[DFT-r2SCAN] orthorhombic scandium zinc silicide ScZnSi (space group Pnma, orthorhombic): convex hull distance ΔE_hull = 12 meV atom⁻¹, E_coh per atom = 3.98 eV/atom, DOS at the Fermi level = 0.56 per eV per atom, bare electronic specific heat coefficient γ = 3.93 mJ/(mol K²), ρ = 4.65 g cm⁻³
[DFT-PBEsol] tetragonal copper zinc tin selenide (Cu2ZnSnSe4) (space group I-42m, tetragonal): min. optical phonon freq. at Γ (imag. as negative) = 54.79 1/cm, coefficient of linear expansion at 300 K averaged over the three principal axes = 7.423 ppm/K, Grüneisen parameter at 300 K = 0.848, heat capacity at constant pressure (300 K) = 191.44 J/(mol K), 298.15 K entropy = 306.88 J/(mol K) [observed: Cu2ZnSnSe4 (I-4): linear thermal expansion coefficient 11.3 10⁻⁶/K (300 to 773 K, high-temperature powder XRD)]
[DFT-r2SCAN] kappa-Mo4PZr9: convex hull distance ΔE_hull = 32 meV atom⁻¹, E_coh per atom = 5.80 eV/atom, DOS at the Fermi level = 0.71 per eV per atom, bare electronic specific heat coefficient γ = 23.4 mJ/(mol K²), ρ = 7.17 g cm⁻³
[DFT-r2SCAN] monoclinic calcium cerium protactinium phosphide Ca2CePaP4 (space group P2/m, monoclinic): convex hull distance ΔE_hull = 22 meV atom⁻¹, E_coh per atom = 5.04 eV/atom, DOS at the Fermi level = 0.39 per eV per atom, bare electronic specific heat coefficient γ = 7.44 mJ/(mol K²), ρ = 4.84 g cm⁻³, formation energy per atom including spin-orbit coupling = -1.541 eV/atom
[r²SCAN+rVV10] In2SnAs3 (space group Imm2): convex hull distance ΔE_hull = 96 meV atom⁻¹, E_coh per atom = 3.17 eV/atom, DOS at the Fermi level = 0.20 per eV per atom, bare electronic specific heat coefficient γ = 2.88 mJ/(mol K²), ρ = 5.57 g cm⁻³, formation energy per atom including spin-orbit coupling = -0.176 eV/atom
[DFT-r2SCAN] V2Ru5AlB2 (space group P4/mbm): convex hull distance ΔE_hull = 75 meV atom⁻¹, E_coh per atom = 6.16 eV/atom, DOS at the Fermi level = 0.46 per eV per atom, bare electronic specific heat coefficient γ = 10.9 mJ/(mol K²), ρ = 9.04 g cm⁻³
[DFT-r2SCAN] tetragonal Sc-Co-Pt compound Sc4CoPt3 (space group I4/mmm, tetragonal): convex hull distance ΔE_hull = 4 meV atom⁻¹, E_coh per atom = 5.82 eV/atom, DOS at the Fermi level = 0.50 per eV per atom, bare electronic specific heat coefficient γ = 9.52 mJ/(mol K²), ρ = 9.86 g cm⁻³, formation energy per atom including spin-orbit coupling = -1.070 eV/atom
[DFT-r2SCAN] Sr3Pd2P4 (space group C2/m): convex hull distance ΔE_hull = 0.0 meV atom⁻¹, E_coh per atom = 4.10 eV/atom, DOS at the Fermi level = 0.35 per eV per atom, bare electronic specific heat coefficient γ = 7.38 mJ/(mol K²), ρ = 5.13 g cm⁻³
[DFT-r2SCAN] tetragonal Ti-Fe-Pt compound Ti4Fe3Pt (space group P4/mmm, tetragonal): convex hull distance ΔE_hull = 21 meV atom⁻¹, E_coh per atom = 5.23 eV/atom, DOS at the Fermi level = 0.55 per eV per atom, bare electronic specific heat coefficient γ = 10.48 mJ/(mol K²), ρ = 8.18 g cm⁻³, formation energy per atom including spin-orbit coupling = -0.429 eV/atom
[r²SCAN with the coupling to phonons] C49-titanium disilicide: electronic heat capacity coefficient calculated with r2SCAN, after any correction for spin-orbit interaction = 2.15 mJ/(mol K²) [observed: TiSi2 (Fddd): Sommerfeld coefficient 3.36 mJ/(mol K²) (from 1.6 to 22 K, from the heat capacity, on a single crystal)]
[PBEsol+DMFT] WV2S2Se4 (space group P3m1), +4.5% shear strain between [11-20] and [1-100]: Sommerfeld coefficient = 27.657 mJ/(mol K²)
[DFT-r2SCAN] orthorhombic V-Pt-Ga compound VPtGa (space group Cmmm, orthorhombic): convex hull distance ΔE_hull = 60 meV atom⁻¹, E_coh per atom = 4.97 eV/atom, DOS at the Fermi level = 0.44 per eV per atom, bare electronic specific heat coefficient γ = 3.12 mJ/(mol K²), ρ = 12.09 g cm⁻³, formation energy per atom including spin-orbit coupling = -0.555 eV/atom
[PBEsol+DMFT] Ta3NbCo8Al4 (space group Pm-3m): Sommerfeld coefficient = 82.59 mJ/(mol K²)
[DFT-r2SCAN] orthorhombic copper silver sulfide (AgCuS) (space group Cmcm, orthorhombic): CV at 50 K = 33.0 J/(mol K), CV at 100 K = 50.4 J/(mol K), CV at 200 K = 65.4 J/(mol K), CV at 298 K = 70.2 J/(mol K), CV at 600 K = 73.5 J/(mol K), CV at 1000 K = 74.4 J/(mol K)
[PBEsol+DMFT] rhombohedral vanadium molybdenum oxide VMoO2 (space group R-3m, rhombohedral): Sommerfeld coefficient = 8.832 mJ/(mol K²)
[PBEsol+DMFT] tetragonal Sr-Rh-Ga compound SrRhGa (space group P4/nmm, tetragonal), (001) biaxial strain, ε = +0.75%: Sommerfeld coefficient = 1.995 mJ/(mol K²)
[DFT-r2SCAN] cubic Nb-Ru-Ir compound Nb6RuIr (space group Pm-3, cubic): coefficient of linear expansion at 300 K averaged over the three principal axes = 5.365 ppm/K, Grüneisen parameter at 300 K = 1.580, heat capacity at constant pressure (300 K) = 192.80 J/(mol K), 298.15 K entropy = 256.80 J/(mol K)
[PBEsol+DMFT] hexagonal palladium monotelluride(10-10) slab (PdTe), 3.6 Å thick film: Sommerfeld coefficient = 3.328 mJ/(mol K²)
[r²SCAN+rVV10] orthorhombic SbSeY2 (space group Pmmn, orthorhombic): convex hull distance ΔE_hull = 9 meV atom⁻¹, E_coh per atom = 5.27 eV/atom, DOS at the Fermi level = 0.33 per eV per atom, bare electronic specific heat coefficient γ = 3.08 mJ/(mol K²), ρ = 5.91 g cm⁻³, formation energy per atom including spin-orbit coupling = -1.727 eV/atom
[PBEsol+DMFT] tetragonal La-Ni-Ag compound La2NiAg (space group P4/mmm, tetragonal): Sommerfeld coefficient = 11.816 mJ/(mol K²)
[DFT-r2SCAN] tetragonal Fe-Co-Ga compound FeCo3Ga2 (space group P4/mmm, tetragonal): CV at 50 K = 21.6 J/(mol K), CV at 100 K = 76.8 J/(mol K), CV at 200 K = 124.2 J/(mol K), CV at 298 K = 137.4 J/(mol K), CV at 600 K = 146.4 J/(mol K), CV at 1000 K = 148.2 J/(mol K)
[PBEsol+DMFT] tetragonal AsCaGeRu2 (space group I4mm, tetragonal), (100) biaxial strain, ε = -0.5%: Sommerfeld coefficient = 7.340 mJ/(mol K²)
[PET-MAD, harmonic, on a structure that the potential relaxed and DFT didn't] orthorhombic indium tungsten nitride InW2N5 (space group Pbam, orthorhombic): upper edge divided by lower edge of the lowest-frequency gap in the phonon spectrum computed with a machine-learning force field (1 without a gap) = 1.11, zero-point vibrational energy (ZPVE) from a machine-learning interatomic potential = 71.5 meV atom⁻¹, MLIP vibrational entropy S_vib at 298 K = 170.4 J/(mol K)
[DFT-r2SCAN] trigonal Ta-Nb compound Ta7Nb2 (space group P-3m1, trigonal): convex hull distance ΔE_hull = 9 meV atom⁻¹, E_coh per atom = 7.62 eV/atom, DOS at the Fermi level = 1.23 per eV per atom, bare electronic specific heat coefficient γ = 26.19 mJ/(mol K²), ρ = 14.85 g cm⁻³, formation energy per atom including spin-orbit coupling = 0.000 eV/atom
[DFT-r2SCAN] rhombohedral Co-Al compound Co3Al4 (space group R-3m, rhombohedral): convex hull distance ΔE_hull = 69 meV atom⁻¹, E_coh per atom = 4.50 eV/atom, DOS at the Fermi level = 0.32 per eV per atom, bare electronic specific heat coefficient γ = 5.25 mJ/(mol K²), ρ = 5.50 g cm⁻³
[PBEsol+DMFT] trigonal titanium tantalum aluminum carbide Ti3Ta2AlC2 (space group P3m1, trigonal): Sommerfeld coefficient = 13.912 mJ/(mol K²)
[PBEsol+DMFT] LaTi2Ir3 (space group P4/mmm): Sommerfeld coefficient = 4.062 mJ/(mol K²)
[r²SCAN, harmonic, at constant volume] hexagonal La2O9Si3 (space group P63/m, hexagonal): harmonic heat capacity at 298 K by r2SCAN = 237 J/(mol K)
[DFT-r2SCAN] orthorhombic lanthanum palladium antimonide La2Pd9Sb3 (space group Cmcm, orthorhombic): convex hull distance ΔE_hull = 0.0 meV atom⁻¹, E_coh per atom = 4.51 eV/atom, DOS at the Fermi level = 0.45 per eV per atom, bare electronic specific heat coefficient γ = 14.8 mJ/(mol K²), ρ = 9.99 g cm⁻³, formation energy per atom including spin-orbit coupling = -0.765 eV/atom
[DFT-r2SCAN] NaDyPd6O8 (space group Pm-3): convex hull distance ΔE_hull = 0.0 meV atom⁻¹, DOS at the Fermi level = 0.14 per eV per atom, bare electronic specific heat coefficient γ = 5.3 mJ/(mol K²), ρ = 8.31 g cm⁻³
[DFT-r2SCAN] rhombohedral strontium calcium platinum oxide Sr3CaPtO6 (space group R-3c, rhombohedral): CV at 50 K = 38 J/(mol K), CV at 100 K = 106 J/(mol K), CV at 200 K = 189 J/(mol K), CV at 298 K = 227 J/(mol K), CV at 600 K = 261 J/(mol K), CV at 1000 K = 270 J/(mol K)
[r²SCAN+rVV10] Sr2Zn2Bi3 (space group Cmcm): convex hull distance ΔE_hull = 88 meV atom⁻¹, E_coh per atom = 2.67 eV/atom, DOS at the Fermi level = 0.17 per eV per atom, bare electronic specific heat coefficient γ = 2.80 mJ/(mol K²), ρ = 7.55 g cm⁻³, formation energy per atom including spin-orbit coupling = -0.524 eV/atom